Formula, Space group, System, lab value, Functional, Remark, Result
amorphous Ag–Se (25 at.% Ag and 75 at.% Se), -, -, -, r2SCAN+rVV10, a learned potential made the glass, harmonic phonon specific heat at 100 K 0.224 J/(g K); harmonic phonon specific heat at 150 K 0.255 J/(g K); harmonic phonon specific heat at 200 K 0.268 J/(g K); harmonic phonon specific heat at 250 K 0.275 J/(g K); harmonic phonon specific heat at 300 K 0.279 J/(g K); harmonic phonon specific heat at 400 K 0.284 J/(g K)
BiBaRbF6, Cc, -, -, r2SCAN+U, -, density 5.39 g/cc; formation energy with respect to competing phases 25 meV/atom
Al2ZrHf, P4/mmm, -, -, r2SCAN, -, elastic tensor component C11 179 GPa; elastic tensor component C12 86.2 GPa; elastic tensor component C13 82.5 GPa; elastic tensor component C33 160 GPa; elastic tensor component C44 107 GPa; elastic tensor component C66 53.4 GPa
PtPdCl6, R-3, -, -, rev-vdW-DF2, -, lowest Γ-point phonon frequency excluding acoustic modes (imaginary reported as negative) 104.1 1/cm
AgSb, Amm2, -, -, LDA, -, N(E) within ~0.2 eV of EF 0.489 states/eV per atom
BiN3O9, P2_1/c, -, -, r2SCAN+rVV10, -, hole effective mass along [010] 4.9 mₑ; hole effective mass at 3° from the c* axis 8.6 mₑ; effective mass of holes at 3° to the a-axis 31 mₑ
GaPd2Sc, P6_3/mmc, -, GaPd2Sc (Fm-3m): volume = 15.97 Å³/atom (diffraction), r2SCAN, -, V/N 17.0 A^3/atom
Zn3Cu2Ba2, C2/m, -, -, r2SCAN, -, worst-axis resistivity scaling figure of merit ρ0 × λ 22.5 ×10⁻¹⁶ Ω m²
CaGa2MoO6, C2/c, -, -, r2SCAN+U, -, elastic tensor component C46 1.4 GPa
VNi3Se2S2, Cmm2, -, -, r2SCAN, -, Ni 3d electron count per atom (filled states) 8.7; centre of gravity of the occupied Ni 3d states with respect to the Fermi energy -1.97 eV; V 3d electron count per atom (filled states) 4.0; centre of gravity of the occupied V 3d states with respect to the Fermi energy -2.64 eV; Se 4p electron count per atom (filled states) 4.5; centre of gravity of the occupied Se 4p states with respect to the Fermi energy -3.88 eV
BiK3Se3, P2_13, -, -, r2SCAN+rVV10, -, me* 2.30 mₑ
Zn2PbO3, Immm, -, -, r2SCAN, -, isotropic shear modulus μ (Hill approximation) 49.66 GPa; VRH Young's modulus 133.1 GPa; Hill-averaged Poisson ratio 0.340; longitudinal wave speed cL in a polycrystal 4.916 km/s; shear sound speed (polycrystalline) 2.418 km/s
GaTi3C, Cmcm, -, -, PBEsol, -, ΔEf -0.72 eV per atom
platinum dioxide, R-3m, -, -, r2SCAN+rVV10, -, me* 0.98 mₑ
V2CuBaO7, Pnma, -, -, "r2SCAN+U with independent particles and r2SCAN+U's gap, where absorption reaches 1 per μm", "by direct transitions alone, 0.39 eV above the indirect gap", absorption onset (α = 1 μm⁻¹) 2.60 eV
K3BrF2, Immm, -, -, HSE06, -, calculated VBM–CBM gap 6.03 eV
GaCr8Ta3, P3m1, "neutral vacant Cr site (site 2 of 4), 36 atoms per supercell, pure elements as reference", -, r2SCAN+rVV10, -, formation energy E_f 2.25 eV
Mo4Gd4O11, Pbam, -, -, "PBEsol+U, on the structure from r2SCAN+U, of the electrons alone, at long wavelengths", -, Δn 0.225; refraction index 2.534
Hg4ZnMgS6, Cm, -, -, r2SCAN, -, "calculated direct gap Eg,dir 0.710 eV"
Cd2RbCsSb2, P-3m1, -, -, r2SCAN+rVV10, -, Pugh's ratio B/G 1.50; longitudinal sound velocity vL 3.07 km/s; transverse sound velocity 1.82 km/s; mean acoustic wave velocity 2.02 km/s; ΘD 179 K; minimum lattice thermal conductivity 0.33 W/m·K
Sc7C5, C2/m, -, -, r2SCAN, -, V/N 14.2 A^3/atom
Co2FeGa(100) deposited on PbBrF(001), -, -, -, r2SCAN+rVV10, this method failed a lab check: work of separation, work of separation 1.01 J m-2
Ir3Nb, P6_3/mmc, -, -, LAK, doubtful: it includes the strain energy of another functional's geometry, ΔEf -0.71 eV per atom
Hg3AsS4Br, P6_3mc, -, -, r2SCAN, -, √⟨u²⟩ per Cartesian component for Hg at 298 K 0.182 Å; √⟨u²⟩ per Cartesian component for As at 298 K 0.130 Å; √⟨u²⟩ per Cartesian component for S at 298 K 0.140 Å; √⟨u²⟩ per Cartesian component for Br at 298 K 0.155 Å
MoPt2Si3 contact to CdS(0001), -, -, -, r2SCAN with HSE06 band edges, this method failed its lab check, n-type barrier height 0.29 eV; p-type barrier height 1.88 eV
Er2Mn3Si, R-3m, -, -, r2SCAN, -, density 7.96 g/cc; formation energy with respect to competing phases 81 meV/atom; density of states at the Fermi energy 0.65 per eV per atom
YB2C3, Cmmm, spin-orbit: if heavy, -, r2SCAN, -, "electrical resistivity due to phonon scattering at 300 K in the direction of highest conductivity (r²SCAN plus any spin-orbit coupling correction) 14.45 μΩ·cm; resistivity anisotropy ρ_max/ρ_min (r2SCAN, with any spin-orbit correction) 3.77; phonon-limited resistivity at 77 K from the Ziman formula (r2SCAN, including any spin-orbit correction) 1.38 μΩ·cm; (1/ρ)(dρ/dT) of the phonon-limited resistivity at 300 K in r2SCAN with any SOC correction 0.491 % per K; electron transport relaxation time τtr at 300 K (Drude model, r2SCAN, incl. any SOC correction) 14.9 fs; plasma frequency ωp (r²SCAN, with any spin-orbit correction) 4.12 eV"
Sn4Pd6La, P-6m2, -, -, r2SCAN, -, K0 124 GPa
Al3Ga2BN6, R3, -, -, PBEsol, -, a-axis length 5.277 Å; cell parameter along the c axis 14.74 Å; density 4.418 g/cc; ⟨dNN⟩ 1.766 Å
Pt3PdLa2Sb4, P-4m2, -, -, r2SCAN, -, density 10.5 g/cc
LiLaOSe, P4/nmm, -, -, SevenNet-l3i5 (machine-learned potential), without LO-TO splitting, highest optical phonon frequency at Γ 472 1/cm
YAlB2O6, C2/c, -, -, "r2SCAN+U, at the ground state's structure", -, estimated depth of the Ce³⁺ 5d level below the conduction band edge 1.14 eV